Computed values

Pt9Si (P4/nmm) by r2SCAN → volume 15.6 Å³/atom
Hf2ZrNbS8 (P3m1), -1.6% uniaxial strain along [1-100] by rev-vdW-DF2 → volume 21.2 Å³/atom
Fe2IrAl3 (P4/mmm) by PBEsol → volume 12.1 Å³/atom
hexagonal Al4SiC4, -1% (0001) biaxial strain by PET-OMAD-S+D3(BJ) (machine-learned potential) → volume 10.8 Å³/atom; vs measured: unstrained Al4SiC4 (P63mc): volume = 11.20 Å³/atom (298 K, diffraction)
Bi2MoO6 (I-42m) by rMS-RPBEl → volume 16.1 Å³/atom; vs measured: Bi2MoO6 (Pca21): volume = 13.62 Å³/atom (diffraction)
HfNbONS2 (P21) by r2SCAN → volume 14.8 Å³/atom
lonsdaleite germanium, -1.5% [1-100] uniaxial strain by Tersoff (force field) → volume 22.4 Å³/atom; vs measured: unstrained Ge (Fd-3m): volume = 22.63 Å³/atom (298 K, diffraction)
ScGaAlN3 (Imm2), -1% (001) biaxial strain by MACE-MPA-0 (machine-learned potential) → volume 9.8 Å³/atom
Ag2ZnSnS2Se2 (Fmm2) by PBEsol → volume 23.9 Å³/atom
VNbMoP3 (R3), -1.6% (0001) biaxial strain by r2SCAN+D3(BJ)-ATM → volume 14.2 Å³/atom
NbS2Br2 (P-1) by r2SCAN+rVV10 → volume 24.5 Å³/atom
MgZnS2 (P-4m2) by r2SCAN → volume 21.1 Å³/atom
MgGa2SiAs4 (I-42m) by r2SCAN+rVV10 → volume 22.9 Å³/atom
C6H7BrO3 (P212121) by r2SCAN+rVV10 → volume 9.7 Å³/atom; vs measured: volume = 10.18 Å³/atom (200 K, diffraction)
Ga4AlN4P (R3m) by HSE12s → volume 12.6 Å³/atom
Rb2ZnO2 (P21/c) by r2SCAN → volume 21.0 Å³/atom; vs measured: volume = 21.15 Å³/atom (diffraction)
In2Al4P3Sb3 (P3m1) by revPBE0 → volume 26.6 Å³/atom
Cd2AgAlTe4 (I-42m) by r2SCAN+rVV10 → volume 32.4 Å³/atom
LaOs4Sb12 (Im-3) by AM05 → volume 23.6 Å³/atom
BaMg2AgAl (I4mm) by r2SCAN → volume 27.1 Å³/atom
Ga3Al3P4N2 (P3m1), -2.4% (11-20) biaxial strain by PET-OMat-S+D3(BJ) (machine-learned potential) → volume 16.2 Å³/atom
MnCr (P4/nmm), 4/4 SL by r2SCAN → volume 10.9 Å³/atom
Cs2RbAuF6 (Fm-3m) by r2SCAN → volume 21.3 Å³/atom
In2Al4N3Sb3 (P3m1) by MACE-MPA-0 (machine-learned potential) (remark: doubtful: it relaxed to a cell whose proportions differ from the given one's by over 8%) → volume 20.7 Å³/atom